trigonal Ti<sub>3</sub>VAl<sub>2</sub> (space group P-3m1)
functional: r2SCAN
convex hull distance ΔE<sub>hull</sub>: 1 meV atom⁻¹
cohesion energy: 4.66 eV/atom
density of states at the Fermi level: 0.60 per eV per atom
bare electronic specific heat coefficient γ: 8.46 mJ/(mol K²)
mass density: 4.30 g/cc

tetragonal CoPtSi<sub>4</sub> (space group P4/mmm), at 6 GPa
functional: PBEsol+DMFT
Sommerfeld coefficient γ: 3.018 mJ/(mol K²)

monoclinic Ti<sub>11</sub>Se<sub>4</sub> (space group C2/m)
functional: r2SCAN
convex hull distance ΔE<sub>hull</sub>: 1 meV atom⁻¹
cohesion energy: 4.86 eV/atom
density of states at the Fermi level: 0.56 per eV per atom
bare electronic specific heat coefficient γ: 19.7 mJ/(mol K²)
mass density: 5.62 g/cc

cubic Ti<sub>2</sub>MnRu (space group Fm-3m)
functional: r2SCAN
convex hull distance ΔE<sub>hull</sub>: 27 meV atom⁻¹
cohesion energy: 5.18 eV/atom
density of states at the Fermi level: 0.63 per eV per atom
bare electronic specific heat coefficient γ: 5.92 mJ/(mol K²)
mass density: 7.47 g/cc

HfV4O12 (space group P21)
functional: r2SCAN, harmonic, at constant volume
harmonic heat capacity C<sub>V</sub> at 298 K (r2SCAN): 306 J/(mol K)

monoclinic B<sub>3</sub>AsO<sub>6</sub> (space group C2)
functional: r2SCAN
constant-volume heat capacity (Cv, 50 K): 21 J/(mol K)
constant-volume heat capacity (Cv, 100 K): 51 J/(mol K)
constant-volume heat capacity (Cv, 200 K): 100 J/(mol K)
constant-volume heat capacity (Cv, 298 K): 137 J/(mol K)
constant-volume heat capacity (Cv, 600 K): 200 J/(mol K)
constant-volume heat capacity (Cv, 1000 K): 228 J/(mol K)

BaCu3 (space group P63/mmc)
functional: r2SCAN
convex hull distance ΔE<sub>hull</sub>: 0.0 meV atom⁻¹
cohesion energy: 3.46 eV/atom
density of states at the Fermi level: 0.46 per eV per atom
bare electronic specific heat coefficient γ: 4.36 mJ/(mol K²)
mass density: 6.39 g/cc

SrNi9Zn4 (space group I4/mcm)
functional: r2SCAN
convex hull distance ΔE<sub>hull</sub>: 0.0 meV atom⁻¹
cohesion energy: 3.71 eV/atom
density of states at the Fermi level: 0.74 per eV per atom
bare electronic specific heat coefficient γ: 24.5 mJ/(mol K²)
mass density: 7.92 g/cc

tetragonal Ni<sub>4</sub>Cu<sub>5</sub>(110) slab (space group I4/mmm), 10.5 Å film
functional: PBEsol+DMFT
Sommerfeld coefficient γ: 155.79 mJ/(mol K²)

orthorhombic Rb<sub>2</sub>MoO<sub>3</sub>(SeO<sub>3</sub>) (space group Pnma)
functional: r2SCAN
constant-volume heat capacity (Cv, 50 K): 68 J/(mol K)
constant-volume heat capacity (Cv, 100 K): 117 J/(mol K)
constant-volume heat capacity (Cv, 200 K): 168 J/(mol K)
constant-volume heat capacity (Cv, 298 K): 196 J/(mol K)
constant-volume heat capacity (Cv, 600 K): 231 J/(mol K)
constant-volume heat capacity (Cv, 1000 K): 242 J/(mol K)

orthorhombic TiHfNbC<sub>3</sub> (space group Imm2)
functional: PBEsol+DMFT
Sommerfeld coefficient γ: 4.182 mJ/(mol K²)

monoclinic Y<sub>3</sub>MgNi (space group P2<sub>1</sub>/m)
functional: r2SCAN
convex hull distance ΔE<sub>hull</sub>: 66 meV atom⁻¹
cohesion energy: 3.88 eV/atom
density of states at the Fermi level: 0.69 per eV per atom
bare electronic specific heat coefficient γ: 8.10 mJ/(mol K²)
mass density: 4.34 g/cc

Rh2CoSe6, (100) film, about 9 Å thick (on the ordered crystal's own axes)
functional: PBEsol+DMFT
Sommerfeld coefficient γ: 28.746 mJ/(mol K²)

hexagonal BP (space group P6<sub>3</sub>mc)
functional: r2SCAN, harmonic
first phonon band gap edge ratio from r2SCAN (upper/lower, 1 when there is no gap): 1.26
vibrational zero-point energy at the r²SCAN level: 102.4 meV atom⁻¹
lattice vibrational entropy (r2SCAN, T = 298 K): 19.2 J/(mol K)
experiment: BP (F-43m): standard entropy 27 J/(mol K)

Ni<sub>3</sub>Ga<sub>7</sub> alloyed with Fe at 2 of 6 Ni positions and Bi at 7 of 14 Ga positions
functional: r2SCAN
remark: it fails the test of stability
volume change on formation from the elements: -11.8 %
enthalpy of formation: 0.0859 eV/atom
energy above the convex hull of competing phases: 0.32 eV/atom

amorphous Sb21S79
functional: r2SCAN+rVV10
remark: a learned potential made the glass
vibrational contribution to the entropy at room temperature: 4.17 k_B per atom
zero-point energy: 37.4 meV atom⁻¹

orthorhombic VW<sub>3</sub>Mo<sub>2</sub> (space group Cmmm)
functional: r2SCAN
convex hull distance ΔE<sub>hull</sub>: 19 meV atom⁻¹
cohesion energy: 6.70 eV/atom
density of states at the Fermi level: 0.45 per eV per atom
bare electronic specific heat coefficient γ: 6.42 mJ/(mol K²)
mass density: 14.29 g/cc
energy of formation including the spin-orbit interaction: -0.052 eV/atom

tetragonal Hf<sub>4</sub>Fe<sub>5</sub>Al (space group P4/mmm)
functional: r2SCAN
convex hull distance ΔE<sub>hull</sub>: 153 meV atom⁻¹
cohesion energy: 5.38 eV/atom
density of states at the Fermi level: 0.29 per eV per atom
bare electronic specific heat coefficient γ: 6.8 mJ/(mol K²)
mass density: 11.26 g/cc
energy of formation including the spin-orbit interaction: -0.153 eV/atom

Cr3AlB4 (space group Pmmm)
functional: r2SCAN
convex hull distance ΔE<sub>hull</sub>: 0.0 meV atom⁻¹
cohesion energy: 5.23 eV/atom
density of states at the Fermi level: 0.20 per eV per atom
bare electronic specific heat coefficient γ: 3.84 mJ/(mol K²)
mass density: 5.38 g/cc

BiSbAs2 (space group Pm)
functional: r2SCAN+rVV10
convex hull distance ΔE<sub>hull</sub>: 5 meV atom⁻¹
cohesion energy: 2.89 eV/atom
density of states at the Fermi level: 0.07 per eV per atom
bare electronic specific heat coefficient γ: 0.60 mJ/(mol K²)
mass density: 7.36 g/cc
energy of formation including the spin-orbit interaction: 0.007 eV/atom

trigonal MnCo<sub>3</sub>Ge<sub>2</sub> (space group P-3m1)
functional: r2SCAN, harmonic, at constant volume
harmonic heat capacity C<sub>V</sub> at 298 K (r2SCAN): 137.4 J/(mol K)

ScV2Ga4 (space group I4/mmm), at 8 GPa
functional: PBEsol+DMFT
Sommerfeld coefficient γ: 10.094 mJ/(mol K²)

orthorhombic TiPtZn (space group Cmcm), on the lattice of HfPtZn
functional: PBEsol+DMFT
Sommerfeld coefficient γ: 5.082 mJ/(mol K²)

ScMgZrRu (space group P4mm)
functional: r2SCAN
convex hull distance ΔE<sub>hull</sub>: 58 meV atom⁻¹
cohesion energy: 4.78 eV/atom
density of states at the Fermi level: 0.45 per eV per atom
bare electronic specific heat coefficient γ: 4.28 mJ/(mol K²)
mass density: 5.44 g/cc

tetragonal Mg<sub>5</sub>Ni<sub>3</sub>O<sub>8</sub> (space group I4/mmm)
functional: r2SCAN, quasi-harmonic to first order, at constant pressure, with the electrons' part, if any
C<sub>P</sub> (r²SCAN, T = 300 K): 312 J/(mol K)

a-Zr<sub>0.57</sub>Al<sub>0.33</sub>Hf<sub>0.1</sub>O<sub>1.835</sub>
functional: r2SCAN+rVV10
remark: a learned potential made the glass
vibrational contribution to the entropy at room temperature: 2.07 k_B per atom
zero-point energy: 75.0 meV atom⁻¹

AlTaO4 (space group P2/c)
functional: PET-OMAD-S (machine-learned potential)
wavenumber of the lowest-lying optical phonon at the Brillouin zone centre (negative if imaginary): 120.2 cm^-1
mean coefficient of linear thermal expansion at room temperature: 4.709 ppm/°C
thermodynamic Grüneisen parameter γ<sub>th</sub> at room temperature: 1.019
molar heat capacity at constant pressure and 300 K: 106.74 J/(mol K)
S at 298.15 K: 91.32 J/(mol K)
experiment: AlTaO4 (C2/m): heat capacity 97.08 J/(mol K) (polycrystal, 273 K, DSC)

CrAl5 (space group R-3c)
functional: r2SCAN
convex hull distance ΔE<sub>hull</sub>: 50 meV atom⁻¹
cohesion energy: 3.66 eV/atom
density of states at the Fermi level: 0.32 per eV per atom
bare electronic specific heat coefficient γ: 4.56 mJ/(mol K²)
mass density: 3.50 g/cc

ScRhZnAu (space group Pmmm)
functional: PBEsol+DMFT
Sommerfeld coefficient γ: 4.832 mJ/(mol K²)

orthorhombic Sc<sub>2</sub>Pt<sub>3</sub>Al<sub>5</sub> (space group Cmc2<sub>1</sub>)
functional: r2SCAN
convex hull distance ΔE<sub>hull</sub>: 29 meV atom⁻¹
cohesion energy: 5.37 eV/atom
density of states at the Fermi level: 0.42 per eV per atom
bare electronic specific heat coefficient γ: 9.9 mJ/(mol K²)
mass density: 7.97 g/cc
energy of formation including the spin-orbit interaction: -1.060 eV/atom

hexagonal LaPt<sub>6</sub>B<sub>2</sub> (space group P6/mmm)
functional: r2SCAN
convex hull distance ΔE<sub>hull</sub>: 0.0 meV atom⁻¹
cohesion energy: 6.36 eV/atom
density of states at the Fermi level: 0.30 per eV per atom
bare electronic specific heat coefficient γ: 6.39 mJ/(mol K²)
mass density: 14.54 g/cc
energy of formation including the spin-orbit interaction: -0.722 eV/atom

Y3Mg3CuAgGa (space group P-6)
functional: r2SCAN
convex hull distance ΔE<sub>hull</sub>: 13 meV atom⁻¹
cohesion energy: 3.37 eV/atom
density of states at the Fermi level: 0.69 per eV per atom
bare electronic specific heat coefficient γ: 14.67 mJ/(mol K²)
mass density: 4.77 g/cc